Simulation summary

Task: estimate the r2SCAN meta-GGA result for tetragonal BaPt₂Al₂ (I4/mmm).
Answer: volume per atom 21.7 Å^3/atom

Q: What does r2SCAN meta-GGA give for Ca2Ag(PO4)2 (P-1)?
A: The volume per atom is 13.4 Å^3/atom.

Q: What does r2SCAN meta-GGA give for monoclinic NaGaH₃ (P2₁/c)?
A: The volume per atom is 13.3 Å^3/atom.

Q: What does DFT (PBEsol) give for NiAs-type AuSn ((112̄0) in-plane biaxial strain of +1%)?
A: The volume per atom is 22.7 Å^3/atom.
Measurements on unstrained AuSn (P63/mmc) find a volume of 22.35 Å³/atom (diffraction).

Q: What does r2SCAN meta-GGA give for rhombohedral Ti₅ON₄ (R3̄m)?
A: The volume per atom is 9.6 Å^3/atom.

Q: What does WC give for half-Heusler ScNiSb (F-43m)?
A: The volume per atom is 18.3 Å^3/atom.

Q: What does HSEsol give for monoclinic Rb₂CuRhCl₆ (Cc) (spin-unpolarized)?
A: The volume per atom is 24.1 Å^3/atom.

Q: What does DFT (PBEsol) give for tetragonal InAlP₂ (P4̄m2) ((100) in-plane biaxial strain of +1.6%)?
A: The volume per atom is 23.2 Å^3/atom.

Task: estimate the DFT (PBEsol) result for K2WCl6 (Fm-3m).
Answer: volume per atom 25.2 Å^3/atom

Task: estimate the r2SCAN meta-GGA result for trigonal SmSiBO₅ (P3₁).
Answer: volume per atom 10.9 Å^3/atom

Task: estimate the r²SCAN+rVV10 result for monoclinic Ca₄CrSe₅ (C2/m).
Answer: volume per atom 24.3 Å^3/atom

Task: estimate the r2SCAN meta-GGA result for niccolite (nickel monoarsenide) ((0001) in-plane biaxial strain of -1%).
Answer: volume per atom 13.9 Å^3/atom
When unstrained NiAs (P63/mmc) is measured, the volume is 14.07 Å³/atom (diffraction).

Task: estimate the DFT (PBEsol) result for β-cobalt monoaluminide.
Answer: volume per atom 11.2 Å^3/atom

Task: estimate the DFT (PBE) result for cubic TiMo (Fd3̄m).
Answer: volume per atom 16.0 Å^3/atom

Q: What does rigid-ion Morse (force field) give for alpha-dilithium oxide (external pressure of 2 GPa)?
A: The volume per atom is 8.1 Å^3/atom.
In experiments on Li2O (Fm-3m) at ambient pressure, the volume is 8.22 Å³/atom (diffraction).

Q: What does DFT (PBEsol) give for hexagonal LiBaAs (P6₃/mmc)?
A: The volume per atom is 26.3 Å^3/atom.

Task: estimate the r2SCAN meta-GGA result for monoclinic Cs₂GaSbF₆ (C2/m) (spin-unpolarized).
Answer: volume per atom 22.0 Å^3/atom

Task: estimate the optB86b-vdW result for Ga2Al2SeS5 (Pc).
Answer: volume per atom 22.1 Å^3/atom

Q: What does PBE+D3(BJ) give for cubic Al₄SbP₃ (P4̄3m)?
A: The volume per atom is 22.3 Å^3/atom.

Q: What does r2SCAN meta-GGA give for orthorhombic Rb₂NiP₂ (Pmma)?
A: The volume per atom is 29.6 Å^3/atom.

Q: What does DFT (PBEsol) give for trigonal trimagnesium diantimonide (P3̄m1) (uniaxially strained by -2% along [112̄0])?
A: The volume per atom is 25.6 Å^3/atom.
In experiments on unstrained Mg3Sb2 (P-3m1), the volume is 26.18 Å³/atom (diffraction).

Task: estimate the r²SCAN+rVV10 result for orthorhombic HgCdTe₂ (Ibam).
Answer: volume per atom 32.6 Å^3/atom

Q: What does r2SCAN meta-GGA give for monoclinic Hg₂Sb₄O₅Br₄ (C2/c)?
A: The volume per atom is 26.1 Å^3/atom.

Task: estimate the r²SCAN+U result for cubic PbTiF₆ (Fm3̄m).
Answer: volume per atom 20.2 Å^3/atom

Q: What does r2SCAN meta-GGA give for hexagonal LuHfCu₃Al (P6₃mc)?
A: The volume per atom is 15.8 Å^3/atom.

Q: What does DFT (PBE) give for monoclinic La₂Sc₃Ta₄N₁₁ (C2/m)?
A: The volume per atom is 12.3 Å^3/atom.

Task: estimate the r2SCAN meta-GGA result for monoclinic MgFeO(AsO₄) (C2/c).
Answer: volume per atom 11.8 Å^3/atom

Task: estimate the r2SCAN meta-GGA result for alpha-magnesium dihydride.
Answer: volume per atom 10.1 Å^3/atom
Measurements on MgH2 (P42/mnm) find a volume of 10.27 Å³/atom (diffraction).

Q: What does r2SCAN meta-GGA give for TiMn2B4 (Immm)?
A: The volume per atom is 8.5 Å^3/atom.

Task: estimate the HSE06 hybrid DFT result for rock-salt calcium monotelluride (Fm3̄m).
Answer: volume per atom 32.5 Å^3/atom
Measurements on it find a volume of 31.93 Å³/atom (diffraction).

Task: estimate the r2SCAN meta-GGA result for YHfZr2N4 (R3m).
Answer: volume per atom 12.5 Å^3/atom

Task: estimate the r2SCAN meta-GGA result for elpasolite Rb₂NaCuF₆.
Answer: volume per atom 14.6 Å^3/atom